Simulation summary

## P4/mmm TiAlN2(001) [rock salt (100)] on Pm-3m KMgF3(100)
r2SCAN+rVV10 results
remark: this method failed a lab check: work of separation
separation work: 0.810 J/m^2

## AgCaSi2Zn in I-4m2
HSEsol results
bulk modulus K: 85 GPa

## SrLaAgSeS2 in Cmcm
r2SCAN+rVV10 results
remark: elastically unstable
single-crystal elastic constant C11: 113 GPa
single-crystal elastic constant C12: 34.9 GPa
single-crystal elastic constant C13: 22.0 GPa
single-crystal elastic constant C22: 66.5 GPa
single-crystal elastic constant C23: 26.0 GPa
single-crystal elastic constant C33: 78.4 GPa

## Nb2Pd9Zr in I4/mmm
r2SCAN meta-GGA results
reflectance at 450 nm: 59 %
reflectance at 550 nm: 54 %
reflectance at 633 nm: 54 %
reflectance at 650 nm: 54 %

## LaOSbZn in P4/nmm, F_O
HSE06 hybrid DFT results
remark: further charges may be stable
ε(+/0) − Ev: 0.58 eV
Ec − ε(+/0): 0.00 eV

## Al2GaN3 in P4/nmm, P = 10 GPa
MGGAC results
theoretical lowest direct bandgap: 3.957 eV
experiment: Al2GaN3 (alloy, P63mc): band gap 4.87 eV (film, optical transmittance and reflectance)

## BiILi2O6 in R-3
r2SCAN + spin-orbit coupling results
valence-band spin splitting: 0.00 meV
valence-band linear Rashba/Dresselhaus spin-splitting coefficient: 0.00 eV Å
spin splitting ΔCB: 0.00 meV
conduction-band spin-splitting coefficient α: 0.00 eV Å

## Cs3VCl6·4H2O in Immm
r2SCAN+U results
valence-band effective DOS at room temperature: 1e+21 cm^-3
VB1–VB2 splitting in the spin channel of the VBM: 0.00 eV
energy separation between the spin-up and spin-down valence-band maxima: 0.82 eV

## O11Pb9Ti in P4
r2SCAN+rVV10 results
remark: without LO-TO splitting
highest optical phonon frequency at Γ: 750 cm⁻¹

## La4N2Pd in Cmcm
r2SCAN meta-GGA results
5d-projected electron count per La site in the occupied bands: 1.8
lanthanum 5d band centre (filled states only, Fermi level at zero): -2.08 eV
4f-projected electron count per La site in the occupied bands: 0.2
lanthanum 4f band centre (filled states only, Fermi level at zero): -2.11 eV
4d-projected electron count per Pd site in the occupied bands: 9.2
palladium 4d band centre (filled states only, Fermi level at zero): -3.47 eV

## Cl6In2NpRb in R3
r2SCAN+U results
net magnetic moment μ: 0.4 μ_B/atom

## Al6AsP5 in P3m1, P = 0.5 GPa
PET-OMAD-S+D3(BJ) (machine-learned potential) results
cell volume per atom: 20 Å³ per atom

## Mg2SeS in P3m1, Se on S's site
r2SCAN with HSE06 band edges results
remark: Its formation energy is below zero at every Fermi level, so either the crystal takes up this defect in bulk, or a competing phase that would limit it isn't listed
PL FWHM (300 K, electron capture, initial charge +1): 0.65 eV

## Ag2SrTe2 in C2/c, (110) face, slab thickness = 9.7 Å
HSE06 hybrid DFT results
conduction band minimum below the vacuum level: 3.2 eV

## Ir4MnV3 in Cmmm
r2SCAN meta-GGA results
logarithmic derivative of the magnetic moment with respect to volume: 2.09
K: 254 GPa

## Cu4FeHf in F-43m
HISS results
net magnetic moment μ: 0.2 μ_B/atom

## Ir2Rh2TaTiZn2 in P-4m2, 1:1 superlattice
DFT-LDA results
theoretical band gap: 0.0 eV

## C15H12N2O2 in P-1
r2SCAN+rVV10 results
2p-projected electron count per C site in the occupied bands: 2.8
DOS-weighted average of E − E_VBM over occupied C 2p states: -4.51 eV
1s-projected electron count per H site in the occupied bands: 0.7
DOS-weighted average of E − E_VBM over occupied H 1s states: -5.12 eV
2p-projected electron count per O site in the occupied bands: 4.6
DOS-weighted average of E − E_VBM over occupied O 2p states: -3.08 eV

## alpha-N in Pa-3, P213 starting geometry
G0W0+BSE results
Eb (lowest direct exciton): 6.432 eV
energy of the first bright exciton: 12.25 eV
refractive index n at 589 nm with electron-hole interaction: 1.294
experiment: N2 (Pa-3): refractive index 1.252 (film, at 670 nm, 19 K, two-angle laser interferometry)

## BrCl2Cs3H3Rb3 in Cm
AM05 results
formation energy referenced to the R3m phases of CsRbHCl and CsRbHBr: 1.126 meV per atom

## Bi2ScGaO6 in P21/c, O vacancy, site 4e at 0.15 0.19 0.45
r2SCAN with HSE06 band edges results
remark: further charges may be stable
ε(2+/0) − Ev: 2.55 eV
Ec − ε(2+/0): 1.38 eV
ε(0/2-) − Ev: 2.64 eV
Ec − ε(0/2-): 1.29 eV

## ThCu5Sb3 in P21/m
r2SCAN+rVV10 results
enthalpy of formation: -0.3 eV/atom

## Ba3Ga3N5 in P-1
r2SCAN meta-GGA results
single-crystal elastic constant C45: 2.5 GPa
single-crystal elastic constant C46: -11.9 GPa
single-crystal elastic constant C56: -6.0 GPa

## MnO4Ti in P2/c
DFT (PBEsol) results
remark: not the ground state
hole effective mass (harmonic mean over directions): 1.784 m_e
shear modulus (VRH average): 111.4 GPa
VRH Young's modulus: 287.9 GPa
largest single-site spin moment (m_max): 2.456 Bohr magnetons
Poisson's ratio νH in the Hill approximation: 0.292
longitudinal acoustic velocity (polycrystalline average): 8.863 km s⁻¹

## Mn3NiSc2 in P63/mmc
r2SCAN meta-GGA results
Sc 3d partial density of states at the Fermi level per eV per Sc atom: 0.91
Mn 3d partial density of states at the Fermi level per eV per Mn atom: 0.59
Ni 3d partial density of states at the Fermi level per eV per Ni atom: 0.35

## BiMn2O12Sr3Ti2 in C2/m
HSE06 hybrid DFT results
theoretical band gap: 1.9 eV

## beta-AgAlO2, V_Ag
r2SCAN with HSE06 band edges results
remark: further charges may be stable
ε(0/-) − Ev: 1.20 eV
Ec − ε(0/-): 1.19 eV

## CoIn2Pd in P4/mmm
r2SCAN meta-GGA results
Vzz(Co): 3.50 ×10²¹ V/m²
ηQ(Co): 0.00
Co NQCC (absolute value): 35.6 MHz
position of the highest-frequency peak in the cobalt NQR spectrum: 7.62 MHz
Vzz(Pd): -0.50 ×10²¹ V/m²
ηQ(Pd): 0.00

## CsFH in C2/m, [100] axis strained uniaxially by -0.75%
HSE06+BSE results
Eb (lowest direct exciton): 1.273 eV
energy of the first bright exciton: 6.044 eV
refractive index n at 589 nm with electron-hole interaction: 1.568

## Cd3S3TeZn in Pmm2
DFT (PBEsol) results
enthalpy of formation: -0.6 eV/atom

## CuGa4InSe8 in P-42m
DFT (PBEsol) results
shear modulus (VRH average): 23.21 GPa
VRH Young's modulus: 58.92 GPa
C11: 64.88 GPa
C12: 41.94 GPa
C13: 28.55 GPa

## ScAl3N4 in R3m
r2SCAN+D3(BJ) results
theoretical band gap: 3.5 eV